Computed values

When W3Cr2 (space group P4/mmm) is calculated with DFT (r2SCAN), the log moment slope with log volume is 14.9 and the hydrostatic bulk modulus is 295 GPa. We ran r2SCAN+rVV10 on CoNiTe₂ (space group Ibam) and found that its largest spin moment within a sphere is 1.81 μB. When BaFe₂Se₃ (space group Pm) is calculated with r2SCAN+rVV10, the largest spin moment within a sphere is 3.17 μB. Experimentally, BaFe2Se3 (Pnma) has an ordered moment of 2.75 μB (for Fe, 5 K, neutron powder diffraction). We ran DFT (r2SCAN) on ErS₃Sc (space group Pnma) and found that its vibrational free energy (50 K) is 38 meV/atom, its vibrational free energy (100 K) is 34 meV/atom, its vibrational free energy (200 K) is 18 meV/atom, its vibrational free energy (298 K) is -8 meV/atom, its vibrational free energy (600 K) is -131 meV/atom and its vibrational free energy (1000 K) is -352 meV/atom. We ran DFT (r2SCAN) on AlLa₂Ni₂Zn₃ (space group Cm) and found that its resistivity times mean free path along worst axis is 33.7 ×10⁻¹⁶ Ω m². We ran PET-OMAD-S (machine-learned potential) on Ba₃GaO (space group Pm-3m) (remark: without LO-TO splitting) and found that its highest zone-center phonon is 149 cm⁻¹. We ran DFT (r2SCAN) on Y8Ge5P (space group I-4) and found that its field gradient Vzz (P) is 3.75 ×10²¹ V/m² and its field gradient's asymmetry (P) is 0.00. When AlSbTeZn (space group Pmn2₁) is calculated with DFT (r2SCAN), the volume is 29.0 Å³ per atom. We ran r2SCAN+U and HSE06 on MnGaMoO6 (space group P42nm) and found that its highest polar longitudinal frequency is 772 cm-1. We ran r2SCAN+rVV10 on chalcopyrite cadmium tin phosphide and found that its lattice thermal conductivity in its best direction at 300 K by the Boltzmann equation in r2SCAN is 16.92 W/(m K) and its rise in the lattice thermal conductivity in r2SCAN with dispersion forces at 300 K with one isotope of each element is 4.5 %. When VTe₂ (vanadium ditelluride) (space group R3m) is calculated with PBEsol+SOC, the density of states within about 0.2 eV of the Fermi level is 0.460 states/eV per atom, the largest spin moment on one atom is 0.904 μB and the largest orbital moment on one atom, in size is 0.003 μB. We ran DFT (r2SCAN) on AgScSe₃Sr (space group P2₁/m) and found that its isochoric specific heat at 298 K is 0.302 J/(g K).